## Ba7Pt(BO3)6 in No. 148
r2SCAN results
rms displacement along one axis at 298 K (Ba): 0.098 Å
rms displacement along one axis at 298 K (Pt): 0.068 Å
rms displacement along one axis at 298 K (B): 0.088 Å
rms displacement along one axis at 298 K (O): 0.104 Å

## calcium zinc fluoride CaZnF4 in No. 14
HSE06 results
calculated band gap: 7.37 eV

## CoTiTaO6 in P42nm
r2SCAN+U results
electrons per atom (filled shells, O 2p): 4.9
band centre from the valence band top (filled shells, O 2p): -3.03 eV

## Ba2Sr4Te5S in P-1
r2SCAN results
hole mass (harmonic mean over directions): 0.434 m_e
shear modulus (Hill average): 21.70 GPa
Young's modulus (Hill average): 53.92 GPa
energy of mixing from BaSr2S3 and BaSr2Te3 in the C2/c structure: 26.61 meV/atom
Poisson's ratio (Hill average): 0.242
longitudinal speed of sound in a polycrystal: 3.683 km/s

## TeO3 (tellurium trioxide) in No. 167, (01-12) face, outermost layer a half-occupied layer of O, subsurface O and Te
r2SCAN results
outer atoms move out from slab middle (O): 0.06 Å

## vanadium tungsten phosphide VWP2 in No. 164
r2SCAN results
interband ε2 (0.5 eV): 22
interband ε2 (0.75 eV): 30
interband ε2 (1 eV): 40
interband ε2 (1.25 eV): 32
interband ε2 (1.5 eV): 31
interband ε2 (2 eV): 21

## Ir4Fe in R-3m
PBEsol+DMFT results
calculated band gap: 0.00 eV

## barium strontium gold antimonide BaSrAuSb in No. 216
PBEsol results
remark: without LO-TO splitting
highest zone-center phonon: 109 cm-1

## gadolinium bismuth oxide Gd3BiO3 in No. 12
r2SCAN results
electrons per atom (filled shells, Gd 5d): 1.4
band centre from the valence band top (filled shells, Gd 5d): -4.91 eV
electrons per atom (filled shells, Gd 4f): 7.1
band centre from the valence band top (filled shells, Gd 4f): -5.90 eV
electrons per atom (filled shells, Bi 6s): 1.6
band centre from the valence band top (filled shells, Bi 6s): -10.97 eV

## titanium molybdenum carbide Ti2Mo2C3 in No. 12, (100) face, outermost layer a half-occupied layer of C, subsurface TiMo
r2SCAN results
work function: 5.03 eV

## Y-Zn-Ga compound Y3Zn2Ga in No. 164, +0.8% isotropic strain within the (0001) plane
HSEsol results
volume: 22.5 Å³/atom

## V3(P2O7)2 in No. 14
r2SCAN+U results
nearest neighbours (P–O): 1.49 Å
nearest neighbours (V–O): 1.94 Å

## palladium bismuth selenide Pd3Bi2Se in No. 15
r2SCAN results
states at the Fermi level per eV per atom of its element (Pd 4d): 0.24
states at the Fermi level per eV per atom of its element (Bi 6s): 0.035
states at the Fermi level per eV per atom of its element (Bi 6p): 0.36
states at the Fermi level per eV per atom of its element (Se 4p): 0.45

## barium bismuth selenide BaBi2Se4 in No. 63
r2SCAN+SOC results
remark: The undoped crystal's own electrons and holes change the coefficient by 10 μV/K or more up to 10¹⁹ per cm³ at 600 K and up to 10²⁰ at 900 K, and the second set's often at heavier doping and lower temperature too. Those values, of which some even have their sign reversed, hang on the gap, and on giving electrons and holes the same relaxation time. r2SCAN usually makes a gap too narrow. HSE06 gives these bands a gap of 0.38 eV
undoped conductivity over relaxation time (a, 300 K): 0.011 ×10¹⁸ per Ω m s
undoped conductivity over relaxation time (a, 600 K): 0.50 ×10¹⁸ per Ω m s
undoped conductivity over relaxation time (a, 900 K): 2.2 ×10¹⁸ per Ω m s
undoped conductivity over relaxation time (b, 300 K): 0.0064 ×10¹⁸ per Ω m s
undoped conductivity over relaxation time (b, 600 K): 0.27 ×10¹⁸ per Ω m s
undoped conductivity over relaxation time (b, 900 K): 1.1 ×10¹⁸ per Ω m s

## Zn6SSeTe4 in P3m1
MN15 results
calculated smallest direct gap: 2.706 eV

## Rb2MnP4O12 in No. 14
r2SCAN+U shifted to the HSE06 gap results
refractive index at long wavelengths: 1.56
electronic permittivity: 2.44
refractive index at 589 nm: 1.57
birefringence at long wavelengths: 0.017
birefringence at 589 nm: 0.018
Abbe number: 76

## zavaritskite (bismuth oxyfluoride)
r2SCAN results
electrons per atom (filled shells, F 2p): 5.7
band centre from the valence band top (filled shells, F 2p): -3.27 eV

## La3AuS6 in P-1, -2.4% biaxial strain in the (001) plane
r2SCAN results
lowest optical phonon at the zone centre (negative if imaginary): 39.60 cm⁻¹

## ZnTiF6·6H2O in R-3
r2SCAN+rVV10 results
mean on site force constant (Zn): 166 N/m
mean on site force constant (Ti): 509 N/m
mean on site force constant (O): 597 N/m
mean on site force constant (H): 278 N/m
mean on site force constant (F): 123 N/m

## TcBr3 (technetium tribromide) in No. 59
r2SCAN+rVV10 results
shear modulus: 8.9 GPa
Young's modulus: 22.9 GPa
Poisson ratio: 0.29
density: 5.14 g/cm³
hydrostatic bulk modulus: 16.0 GPa
universal anisotropy index: 3.4

## mercury cadmium sulfide HgCd2S3 in No. 9, S self-interstitial (S(i))
r2SCAN+rVV10 with HSE06 band edges results
zero phonon line (electron capture at charge +1): 0.93 eV
relaxation energy (electron capture at charge +1): 0.49 eV
mean phonon energy (electron capture at charge +1): 30 meV
lower bound on the Huang Rhys factor (electron capture at charge +1): 16.5
classical barrier to nonradiative capture (electron capture at charge +1): 0.10 eV
emission peak if radiative (electron capture at charge +1): 0.44 eV

## scandium gallium aluminum nitride ScGaAlN3 in No. 44
MACE-MPA-0 (machine-learned potential) results
formation energy: -1.02 eV/atom

## cesium nickel fluoride Cs3NiF7 in No. 127
r2SCAN+U results
mean on site force constant (Cs): 35 N/m
mean on site force constant (Ni): 764 N/m
mean on site force constant (F): 127 N/m

## KLiSi2O5 in No. 4
r2SCAN results
volume: 13.1 Å³/atom
observed: volume = 12.99 Å³/atom (150 K, diffraction)

## CsNaMg2As2 in P4mm, on the lattice of CsNaMg2P2
HSE06 results
calculated band gap: 1.52 eV

## interface of HgxMg1−xTe (x = 0.25) with CdxMg1−xTe (x = 0.125), coherently strained to (110)-oriented Hg0.25Mg0.75Te
HSE06+SOC results
electron barrier from the first layer into the second: 0.597 eV
hole barrier from the first layer into the second: 0.243 eV
calculated first layer's gap: 1.85 eV
calculated second layer's gap: 2.69 eV

## Fm-3m DyH2(111) on P63/m Si3N4(0001)
r2SCAN+rVV10 results
shortest distance across: 1.54 Å
interface dipole: -2.41 eV

## Sc-Ag-Al compound ScAgAl in No. 187
r2SCAN results
resistivity times mean free path along worst axis: 15.7 ×10⁻¹⁶ Ω m²
spin polarisation of current: 12 %

## SrCaNF in No. 160, Sr-on-Ca antisite (Sr(Ca)), growth conditions most conducive to defect formation
r2SCAN with HSE06 band edges results
formation energy with Fermi level in mid gap: -0.02 eV

## CsCl-type LaZn
r2SCAN results
plasma frequency: 4.78 eV
rms Fermi velocity: 4.89 ×10⁵ m/s
resistivity times mean free path: 12.1 ×10⁻¹⁶ Ω m²

## barium iron oxide Ba3Fe2O8 in No. 12
r2SCAN+U results
elastic constant (C46): -10.1 GPa

## Se2O2F2 in No. 5
r2SCAN+rVV10 and r2SCAN results
elastic constant (C46): -1.9 GPa